DFT results

Ag3InHfTe4 (P-43m)
functional: r2SCAN+rVV10
average volume per atom: 33.9 Å^3/atom

niobium diarsenide (C2/m, no. 12)
functional: r2SCAN
average volume per atom: 18.2 Å^3/atom
experiment: volume = 18.01 Å³/atom (295 K, diffraction)

K2HgSnI4 (C2/m)
functional: r2SCAN+rVV10
average volume per atom: 39.6 Å^3/atom

δ-AuSn (P63/mmc)
functional: AM05
average volume per atom: 22.5 Å^3/atom
experiment: volume = 22.35 Å³/atom (diffraction)

PbGe8Si3 (P3m1, no. 156)
functional: WC
average volume per atom: 23.4 Å^3/atom

W5TiN6 (P3m1, no. 156)
functional: PBEsol
average volume per atom: 11.6 Å^3/atom

Hf2TlC MAX phase
functional: r2SCAN
average volume per atom: 17.8 Å^3/atom

Nb5Ag (Cmmm)
functional: MACE-MPA-0 (machine-learned potential)
average volume per atom: 18.1 Å^3/atom

LaNi4Zn2 (I4/mmm, no. 139)
functional: r2SCAN
average volume per atom: 14.1 Å^3/atom

CoBr2 (Pnnm)
functional: r2SCAN+rVV10
average volume per atom: 23.2 Å^3/atom

Y2NiPt (Pmc2_1, no. 26)
functional: r2SCAN
average volume per atom: 21.2 Å^3/atom

NiRh4Ge2 (R-3m, no. 166)
functional: r2SCAN
average volume per atom: 14.1 Å^3/atom

NbF5 (P4/n), at 1.5 GPa
functional: PET-OMAD-S+D3(BJ) (machine-learned potential)
average volume per atom: 12.8 Å^3/atom
experiment: NbF5 (C2/m) at ambient pressure: volume = 14.72 Å³/atom (diffraction)

ordered BiTeI0.75Cl0.25 (Cm, no. 8)
functional: PET-OMat-S+D3(BJ) (machine-learned potential)
average volume per atom: 36.4 Å^3/atom

Pd9CuGa2 (P4/mmm, no. 123)
functional: r2SCAN
average volume per atom: 14.5 Å^3/atom

RbPbP (P3m1, no. 156)
functional: r2SCAN+rVV10
average volume per atom: 32.8 Å^3/atom

Hf3V2C4N (R3m, no. 160)
functional: r2SCAN
average volume per atom: 11.0 Å^3/atom

V2Mn3CoPb2 (R3m, no. 160)
functional: optB88-vdW
average volume per atom: 14.1 Å^3/atom

Ga2AlPAs2 (P3m1, no. 156), P = 4 GPa
functional: ωB97X
average volume per atom: 21.0 Å^3/atom

cotunnite-type tin dichloride, initial structure: Pnma
functional: LDA
average volume per atom: 23.6 Å^3/atom
experiment: volume = 26.49 Å³/atom (diffraction)

RbAuPo (P63/mmc)
functional: r2SCAN+rVV10
average volume per atom: 35.0 Å^3/atom

Sr6Ca2Co3Fe5O24 (P2, no. 3)
functional: r2SCAN+U
average volume per atom: 11.3 Å^3/atom

Zr2PtAl3 (P3m1)
functional: r2SCAN+SOC
average volume per atom: 18.1 Å^3/atom

AgMnTe2 (Ibam, no. 72)
functional: r2SCAN+rVV10
average volume per atom: 27.5 Å^3/atom